LiPdAl2 in Fm-3m was studied in r²SCAN, where its volume equals 13.9 Å3/atom. Measurements on it find a volume of 13.81 Å³/atom (diffraction).

AlH5 in P2/m was studied in r²SCAN, where its r2SCAN band gap without spin-orbit coupling equals 2.80 eV.

CaFeOSe in Cmc21 was studied in r²SCAN, where its one-dimensional rms displacement of Ca atoms at 298 K equals 0.098 Å, its one-dimensional rms displacement of Fe atoms at 298 K equals 0.104 Å, its one-dimensional rms displacement of O atoms at 298 K equals 0.096 Å and its one-dimensional rms displacement of Se atoms at 298 K equals 0.097 Å.

Within diffusion Monte Carlo on cohesion (with LDA's fixed nodes, against r²SCAN), CaHPO4 in P1 is found to have a ΔE_coh (DMC − DFT) of -0.05 eV/atom.

RuCo4Cu3 in Pmmm was studied in r²SCAN, where its electronic density of states near the Fermi level (within about 0.2 eV) equals 0.558 states/eV per atom, its near-EF spin polarization equals -44.55 % and its maximum site-projected spin moment equals 1.991 μB.

tribarium silicate (001) [I4/mcm] covered by Na2HgO2(001) [I4/mmm] was studied in r²SCAN+rVV10, where its ideal work of separation (W_sep) equals 0.45 J/m², its closest atomic contact across the interface equals 2.27 Å and its interfacial dipole shift equals -0.23 eV.

C15H15NO4 in P-1 was studied in r²SCAN+rVV10, where its mh* along a equals 1.0 m_e.

Within MACE-MPA-0 (machine-learned potential), Ru3ZnSiGe in I4/mmm is found to have a B0 of 210 GPa.

MgAg6In in P4/mmm was studied in r²SCAN, where its color coordinate L* equals 88, its a* value equals -1, its b* value equals 8 and its chroma in the CIE L*a*b* colour space equals 9.

Within r²SCAN, CeCoIn5 in P4/mmm is found to have an interband ε2 at 3 eV of 16 and an interband ε2 at 5 eV of 8.0.

V4Ir5Al in P4/mmm was studied in r²SCAN, where its zz component of the Al electric-field-gradient tensor in its principal axis system equals -0.44 ×10²¹ V/m², its η of the EFG at Al equals 0.00, its abs(CQ) for Al equals 1.56 MHz and its highest nuclear quadrupole resonance frequency of aluminum equals 0.467 MHz.

Within r²SCAN+rVV10, LaAgSe2 in P21/c is found to have a volume of 24.9 Å3/atom.